formula  space group  case  experimental value  functional  remark  result
Mg5Be2B12  #191  -  -  PBE  -  average volume per atom 9 A^3/atom
CsNbSe3  P63mc  -  -  HSE06  -  calculated Eg^dir 0.62 eV
Y2Sc3N5(1 1 0) slab  #139  4.7 Å film  -  PBEsol  -  surface energy 1.1 J m-2
Ca2IrH4  #139  -  -  r²SCAN  -  line resistivity at 8 nm linewidth and 300 K (square cross-section, r2SCAN) 62.5 uOhm cm
PrOs4Si2  #136  -  -  PBE  4f moments left out  net magnetization 0.0 Bohr magnetons per atom
TlAlTe2  #140  -  -  evGW0 from PBE  -  smallest direct gap from eigenvalue self-consistent GW0 1.31 eV
TaIrGe  #216  element: Ge  -  PBEsol, harmonic  -  1D u_rms (Ge, 298 K, PBEsol) 0.064 Å
Hg3TiMoO2F8  Pc  -  -  r²SCAN  -  mass per unit volume 5.94 g cm⁻³; energy relative to competing phases 2 meV per atom; atomisation energy per atom 4.04 eV per atom
AuGa2O4H  #166  -  -  HSE06  -  calculated Eg^dir 2.97 eV
LiGe2As3  #9  -  -  GW (G₀W₀@r2SCAN)  -  calculated band gap 0.8 eV
Nb2VC2  #160  -  -  r²SCAN  -  formation energy -0.6 eV per atom
PbPtSeTe  R3m  -  -  PBEsol  -  electronic density of states near the Fermi level (within about 0.2 eV) 0.423 states/eV per atom; average Fermi velocity 7.194 10⁵ m/s
TiVSi4(1 1 0) slab  #22  6.0 Å film  -  AM05  -  work function Φ 4.0 eV
boron nitride  #216  +2.4% uniaxial strain along [110]  unstrained BN (F-43m): volume = 5.91 Å³/atom (diffraction)  PET-OMat-S (machine-learned potential)  -  average volume per atom 6 A^3/atom
ZrPtGe  #216  -  -  LDA  -  orientationally averaged effective hole mass (harmonic average) 0.385 m_e
Mn8Al7Si9  P4mm  -  -  r²SCAN  the magnetic order is undecided  net magnetization 0.0 Bohr magnetons per atom
LuAgCd3Te5  P3m1  -  -  r2SCAN+rVV10  -  mass per unit volume 6.34 g cm⁻³; energy relative to competing phases 31 meV per atom; atomisation energy per atom 3.09 eV per atom
YRe2AlC  #63  -  -  r2SCAN, for the best-conducting or the mean polarisation  above a zero of ε1 at 1.54 eV that is too damped to count  lowest plasmon excitation energy (polarization-averaged or polarized along the best-conducting direction) 18.87 eV
YCd2  #139  -  -  PBE  -  formation energy -0.3 eV per atom
1T-tin diselenide  #164  2D slab, 2 layers  -  PET-OMat-S+D3(BJ) (machine-learned potential)  -  energy of cleavage 0.4 J m-2
YBi2O4Cl  #123  -  -  PBEsol  doubtful  κph ∥ c at 300 K 1.238 W m⁻¹ K⁻¹
HfSnSe4  #10  2D slab, 1 layer  -  PBE+D3(BJ)  -  energy of cleavage 0.4 J m-2
TiNiGe  #62  -  -  a learned potential, at 300 K with vibrations, on a structure that the potential relaxed and DFT didn't  -  MLIP atomic volume at 300 K with phonon contributions 13.85 A^3/atom
CsLiZnCl4  I-4  -  -  r2SCANh  -  calculated Eg^dir 6.40 eV; mass per unit volume 2.57 g cm⁻³; energy relative to competing phases 17 meV per atom